crystal & space group & case & theory & average volume per atom [Å3/atom] & observed \\
\hline
Ag4Cd2SnGeS8 & Pm & at 4.5 GPa & r²SCAN & 22.2 & - \\
VOF2 & Cc & - & r2SCAN+U & 12.6 & - \\
monoclinic Na₂LaBiSeS₃ & Pm & - & r²SCAN & 25.5 & - \\
V2SiO7 & P63/m & - & r²SCAN & 14.7 & - \\
cubic ZrFeCoGa & F4̄3m & - & PET-OMat-S (machine-learned potential) & 13.8 & - \\
tetragonal BaRhGa₃ & I4mm & - & PBEsol & 20.9 & - \\
trigonal PSI & P3m1 & - & rev-vdW-DF2 & 24.5 & - \\
orthorhombic strontium peroxide & Immm & - & HSE06 & 15.2 & SrO2 (I4/mmm): volume = 13.76 Å³/atom (diffraction) \\
VFe3PtNi & Pmm2 & at 2.5 GPa & MACE-MPA-0 (machine-learned potential) & 12.4 & - \\
rhombohedral MgPd₆Al₈ & R3̄ & - & r²SCAN & 16.1 & - \\
tetragonal AgLa₂Y & I4̄m2 & - & HSE06 & 30.8 & - \\
rhombohedral LiMgPd₄Sn₂ & R3̄m & - & r²SCAN & 16.2 & - \\
ScPt6Sn & P4/mmm & - & r²SCAN & 16.0 & - \\
chalcopyrite magnesium germanium arsenide & - & P = 3 GPa & PBEsol & 23.4 & - \\
monoclinic Mg₅MnCl₁₂ & C2/m & - & r2SCAN+U+rVV10 & 22.2 & - \\
orthorhombic La₆MgGa₂ & Immm & - & r²SCAN & 33.1 & - \\
tetragonal Sr₂BiBr₂ & I4/mmm & - & SevenNet-0 (machine-learned potential) & 36.7 & - \\
monoclinic Y₂ScIrGa₃SnGe & Pm & - & PET-MAD-S 1.6 (machine-learned potential) & 19.9 & - \\
V2Ir3Sn & P4/mmm & - & r²SCAN & 14.8 & - \\
Cs3AgMg2Br8 & P-3m1 & - & r2SCAN+rVV10 & 36.0 & - \\
hexagonal TaCu₃ & P6̄m2 & - & r²SCAN & 13.6 & - \\
trigonal PbRuTeO₆ & P312 & - & r²SCAN & 14.3 & - \\
orthorhombic Lu₆Co₂Ga & Immm & - & r²SCAN & 22.1 & - \\
Rb2GeTe4 & P21/c & - & HSEsol & 39.1 & - \\